[r2SCAN+rVV10 with HSE06 band edges] Pmmn Cu3Sn(001) on Cmce P(010) (remark: this method failed a lab check: a barrier's change between two metals on one substrate): electron barrier height = 0.24 eV, hole barrier height = 0.16 eV
[PBEsol] AlGaSSe2 in #9, -4.5% biaxial strain in the (001) plane, other dimensions held: lowest zone-centre optic mode frequency (negative when imaginary) = 59.04 cm⁻¹
[r²SCAN] rock-salt CZr in #225: a-axis length = 4.713 Å, D_calc = 6.550 g/cm^3, average distance from each atom to its closest neighbor = 2.356 Å, mean C–neighbor distance (6 nearest neighbors) = 2.356 Å; vs experiment: a = 4.7 Å, density 6.63 g/cm³ (298 K)
[r2SCAN with HSE06 band edges] NaCl-type MgSe, Li_Mg, in the growth that favours it most (remark: further charges may be stable): defect formation energy at the valence band maximum (q = 0) = 0.82 eV, defect formation energy at the valence band maximum (q = -1) = 1.11 eV
[PBEsol] LaO3Y in #164, +1% uniaxial strain along [0001]: strain energy = 0.413 meV atom⁻¹, axial stress under uniaxial loading (tensile positive) = 1.084 GPa
[r2SCAN+rVV10] cubic Li(100)/hexagonal Nb3Te4(10-10): work per unit area to separate the interface into two free surfaces = 1.14 J/m2, closest atomic contact across the interface = 2.59 Å, contact potential difference Φ(Li) − Φ(Nb3Te4) = -1.67 eV
[r²SCAN] Ca2Ga3Rh2Sn in #8: bulk modulus = 66 GPa
[r2SCAN+rVV10] K6AlBi3 in P21/m: hull distance = 0.0 meV atom⁻¹, cohesive energy = 2.19 eV atom⁻¹, D_calc = 3.89 g/cm^3, formation energy per atom including spin-orbit coupling = -0.484 eV atom⁻¹
[r²SCAN] CuHfPd6 in #123: CIE 1976 lightness = 78, CIE a* = -2, colour coordinate b* = -5, CIELAB chroma C* = 5
[r²SCAN] AuC2Zr3 in #194: bulk modulus = 167 GPa
[r²SCAN] La2Ni3IrSi4 in P-4m2: nearest-neighbour Ni–Si distance = 2.35 Å, nearest-neighbour Ir–Si distance = 2.40 Å, nearest-neighbour La–Ni distance = 3.12 Å
[HSE06+SOC] chalcopyrite AgGaSe2 in #122: S_a (undoped, 900 K) = -570 μV K⁻¹, Seebeck coefficient along c at zero doping and T = 900 K = -569 μV K⁻¹
[HSE06] ThPbI6 in P-31c: theoretical largest gap near E_F = 3.048 eV, theoretical energy gap between occupied and unoccupied states = 3.048 eV
[r2SCAN+U] CuO6Pt3 in #65: 400–700 nm absorption cross section per volume of a sphere in water in the small-particle limit = 8.2 μm²/μm³, 700–1350 nm absorption cross section per volume of a sphere in water in the small-particle limit = 1.8 μm²/μm³
[r²SCAN] K2Ru(SO4)2·6H2O in P21/c: electron m* (∥ b) = 1.4 m_0, electron effective mass at 3° from the c axis = 1.4 m_0, electron effective mass m* along a direction tilted 3° from the reciprocal axis a* = 1.7 m_0
[r²SCAN] KCm(NH2)4 in #15: Cm spin moment magnitude (with SOC) = 6.28 μB
[B3LYP] ilmenite NiO3Ti in #148, -1.5% uniaxial strain along [0001], other dimensions held (remark: not the ground state): lowest zone-centre optic mode frequency (negative when imaginary) = 189.2 cm⁻¹
[PBEsol] Ba4Ca2GeSnTe8 in #12: mean atomic volume = 35.7 Å^3/atom
[PBEsol] NaLaYAg in P4mm: ρ_0λ within the basal plane = 15.90 10⁻¹⁶ Ω m², out-of-plane (c-axis) ρλ product = 26.07 10⁻¹⁶ Ω m², Poisson's ratio ν_H in the Hill approximation = 0.272, polycrystalline P-wave velocity = 2.894 km s⁻¹, speed of sound (shear waves, polycrystal) = 1.619 km s⁻¹, Debye characteristic temperature from elastic data = 175.5 K
[r2SCAN+D3(BJ)] zinc-blende AlN: mean atomic volume = 10.4 Å^3/atom; vs experiment: AlN (P63mc): volume 10.43 Å³/atom (diffraction)
[r²SCAN] AgAu3Sn in #63: Re(ε) at 633 nm = -17, ε_2 at 633 nm = 20
[TM] BrCl5GaLuRb2 in #1: hole effective mass m_h* harmonically averaged over directions = 0.794 m_0
[r²SCAN] O8Ra2Si2Zr in #12: formation energy from the elements = -3.28 eV atom⁻¹
[HSE06] InRhZnZr in #216, (110)-oriented surface, 4.6 Å film: theoretical energy band gap = 0.00 eV
[HSE03] ordered ScGa0.5Al1.5 in #166: electronic DOS in a window of about ±0.2 eV centered on the Fermi energy = 0.470 states/eV per atom, Voigt–Reuss–Hill shear modulus = 71.57 GPa, E_Hill = 170.5 GPa, elastic constant C11 = 187.0 GPa, elastic constant C12 = 42.95 GPa, elastic constant C13 = 47.86 GPa
[r2SCAN+rVV10] Fe2RhSe4 in #12: plasma frequency = 1.50 eV, square root of the mean-square Fermi velocity = 2.04 ×10⁵ m/s, ρλ = 48.7 ×10⁻¹⁶ Ω m², plasma frequency along the direction where it is lowest = 1.19 eV, maximum plasma frequency = 1.66 eV, resistivity × MFP along the best axis = 38.2 ×10⁻¹⁶ Ω m²
[r2SCAN with HSE06 band edges] TiN on InAs(110) (remark: this method failed a lab check: a barrier's change between two contacts on one III–V crystal; this method failed a lab check: a barrier's change between two nitrides or other such compounds on Si or Ge): electron barrier height = -0.395 eV, hole barrier height = 0.645 eV
[r2SCAN with HSE06 band edges] GeInO3 in #162, V_In, in the growth that favours it most (remark: further charges may be stable): defect formation energy at the valence band maximum (q = 0) = 7.41 eV, defect formation energy at the valence band maximum (q = -1) = 8.55 eV, defect formation energy at the valence band maximum (q = -2) = 10.48 eV, defect formation energy at the valence band maximum (q = -3) = 11.49 eV
[a dielectric-dependent hybrid+SOC] Ba0.5Pb0.5Hf0.5Ti0.5O3/LaInO3 heterostructure on a (001) LaInO3 substrate: VBM of Ba0.5Pb0.5Hf0.5Ti0.5O3 relative to LaInO3 = 0.272 eV, theoretical energy gap of Ba0.5Pb0.5Hf0.5Ti0.5O3 = 3.604 eV, theoretical energy gap of LaInO3 = 4.780 eV
[HSE06] AlAsGaSb in #160: theoretical lowest direct bandgap = 0.22 eV, theoretical fundamental gap including spin–orbit effects = 0.00 eV
[r²SCAN] P2Ta in #71 (remark: doubtful): electron-phonon coupling strength λ = 0.144, electronic MFP λ_e (T = 300 K) = 16.66 nm
[r²SCAN] Ca3NaO6Ru in #167, at 300 K: lattice thermal conductivity along the a axis = 4.3 W m⁻¹ K⁻¹, κ_ph ∥ b = 4.3 W m⁻¹ K⁻¹, lattice thermal conductivity along [001] = 5.5 W m⁻¹ K⁻¹